r2SCAN+rVV10 shifted to the HSE06 gap run on orthorhombic CsPdCl3 [Ibam] finished: refractive index n (λ → ∞) = 1.86, electronic dielectric constant = 3.44, RI at 589 nm = 1.91, birefringence in the long-wavelength limit = 0.338, birefringence at a wavelength of 589 nm = 0.402, Abbe's number = 18
r2SCAN shifted to the HSE06 gap run on monoclinic Rb3TlO3 [P21/c] finished: index of refraction at 589 nm for light polarized 42° from the c-axis = 1.86, principal refractive index at 589 nm (45° from a) = 1.94, nb(589 nm) = 1.95
r2SCAN+rVV10 shifted to the HSE06 gap run on CsNd2CuS4 [Cmcm] finished: index of refraction for a-polarized light (589 nm) = 2.58, nb(589 nm) = 2.45, RI at 589 nm (along c) = 2.66
HSE06 run on Ba5In2Se6 [R-3m] finished: theoretical smallest direct gap = 1.95 eV
PBEsol run on InTe [Fm-3m] finished: V/N = 28.9 Å³/atom; vs experiment: volume 29.22 Å³/atom (diffraction)
PBEsol+SOC run on tetragonal Mn2IrCo2PtAl2 [P-4m2] finished: D(E) averaged from about 0.2 eV below to about 0.2 eV above EF = 0.353 states/eV per atom, highest spin magnetic moment among all atomic sites = 3.182 Bohr magnetons, highest atom-resolved orbital moment mL in absolute value = 0.048 Bohr magnetons
r2SCAN run on triclinic Fe7Al12 [P-1] finished: DOS(EF) = 0.38 per eV per atom
r2SCAN+U+rVV10 run on BaCuCo2Cl8 [P-1] finished: E_hull = 71 meV per atom, mass density = 3.56 g/cm3
HSE06+SOC run on BiSiTe3 [R-3], electrons finished: S (900 K, doping 1e+18 cm⁻³) = -160 μV K⁻¹, S (900 K, doping 1e+19 cm⁻³) = -278 μV K⁻¹, S (900 K, doping 1e+20 cm⁻³) = -160 μV K⁻¹
HSE06 run on rhombohedral Sb16Se3 [R-3m] finished: theoretical Eg = 0.00 eV
r2SCAN run on tetragonal HfZrBi [I4mm] finished: absolute value of eQV_zz/h at the zirconium nucleus = 11.2 MHz, highest ν_NQR(Zr) = 3.37 MHz, bismuth electric field gradient (Vzz) = 21.1 ×10²¹ V/m², EFG asymmetry (Bi) = 0.00, absolute value of eQV_zz/h at the bismuth nucleus = 215 MHz, highest ν_NQR(Bi) = 35.8 MHz
r2SCAN run on hexagonal Ti2AuAl3 [P63/mmc] finished: net magnetization = 0.27 Bohr magnetons per atom